Simulation summary

At the DFT (r2SCAN) level, HfRuTi (Amm2) shows a real relative permittivity (n² − k²) at 633 nm of 2.9 and an ε_2 at 633 nm of 29. At the r2SCAN+rVV10 with HSE06 band edges level, Fm-3m PbS(100) on Fm-3m Tl2PtCl6(100) shows a ΔE_v (PbS relative to Tl2PtCl6) of 2.23 eV. At the DFT (r2SCAN) level, Sc5Si6 (Cmmm) (remark: metallic, and in good metals electrons carry most of the heat) shows a K/μ of 1.53, a v_l of 7.71 km/s, a transverse speed of sound of 4.56 km/s, a Debye velocity of 5.05 km/s, a Debye temperature of 576 K and a minimum lattice thermal conductivity of 1.4 W/(m·K). According to r2SCAN+rVV10, BaCu2Te2 (Pnma) has a bulk modulus B of 55 GPa. According to optB86b-vdW, substitutional selenium on the polonium site in Bi2Pb2Po2S3 (P-3m1) (substituted fraction x = 1/8) (remark: doubtful: it includes the strain energy of another functional's geometry) has a substitutional energy of -0.43 eV. At the r2SCAN+rVV10 level, SeTe5Zr4 (C2/m) shows a ΔH_f of -1.10 eV per atom. At the r2SCAN and r2SCAN+rVV10 level, P2Rb3S8Sm (P2_1) shows a highest linear electro-optical (Pockels) coefficient of 0.67 pm/V, a maximum electro-optic figure of merit n³r of 4.89 pm/V and a maximum electro-optic figure of merit n³r/ε (ε along the field) of 0.60 pm/V. According to vdW-DF3-opt2, hedenbergite (CaFeO6Si2) has a G (polycrystalline average) of 59.4 GPa, an effective isotropic Young modulus Y of 154 GPa, an isotropic Poisson's ratio of 0.292, an elastic stiffness constant C11 of 234 GPa, an elastic stiffness constant C12 of 95.1 GPa and an elastic stiffness constant C13 of 71.8 GPa. In experiments on CaFeO6Si2 (C2/c), the shear modulus is 61.8 GPa (Brillouin scattering). At the DFT (r2SCAN) level, K3O8RhV2 (P-3m1) shows an average partial charge on potassium by Bader partitioning of 0.86 e, an average partial charge on rhodium by Bader partitioning of 1.57 e, an average partial charge on vanadium by Bader partitioning of 2.21 e and an average partial charge on oxygen by Bader partitioning of -1.07 e. At the DFT-PBEsol level, SnSi2GeSe8 (C2) shows an ε(0) of 10.7. At the r2SCAN+rVV10 level, amorphous Hf79Zr11Lu10 oxide (remark: a learned potential made the glass; this method failed its lab check; its conductivities tend to be low) shows an Allen–Feldman thermal conductivity κ_AF at T = 100 K of 0.420 W/(m·K), an Allen–Feldman thermal conductivity κ_AF at T = 150 K of 0.579 W/(m·K), an Allen–Feldman thermal conductivity κ_AF at T = 200 K of 0.701 W/(m·K), an Allen–Feldman thermal conductivity κ_AF at T = 250 K of 0.788 W/(m·K), an Allen–Feldman thermal conductivity κ_AF at T = 400 K of 0.929 W/(m·K) and an Allen–Feldman thermal conductivity κ_AF at T = 500 K of 0.972 W/(m·K). According to DFT (r2SCAN), Fe2LuO4 (R-3m) has a lattice parameter a of 3.419 Å and a c of 24.977 Å. When Fe2LuO4 (R-3m) is measured, a = 3.44, c = 25.3 Å (rhombohedral layered, 300 K, hexagonal setting, diffraction). At the PET-OMat-S (machine-learned potential) level, orthorhombic tridymite (silicon dioxide) (C222_1) (+1% biaxial strain parallel to (001)) shows a strain energy of 0.722 meV per atom and a mean in-plane stress σ_∥ (positive = tensile) of 0.714 GPa. According to DFT (r2SCAN), tetragonal ruthenium sesquisilicide (P-4c2) has an electron Fröhlich coupling constant of 1.05, a conduction-band polaron binding energy of 35 meV, an electron effective mass including polaronic renormalisation of 1.7 m0, a Fröhlich α (holes) of 0.570, a binding energy of the hole polaron of 19 meV and a h⁺ polaron eff. mass of 0.44 m0. According to hybrid DFT (HSE06), Na3VO4 (Pmn21) has a calculated E_g (direct) of 5.82 eV. At the DFT (r2SCAN) level, bazirite (barium zirconium silicate) shows a wavenumber of the highest-lying longitudinal polar phonon of 1100 cm^-1.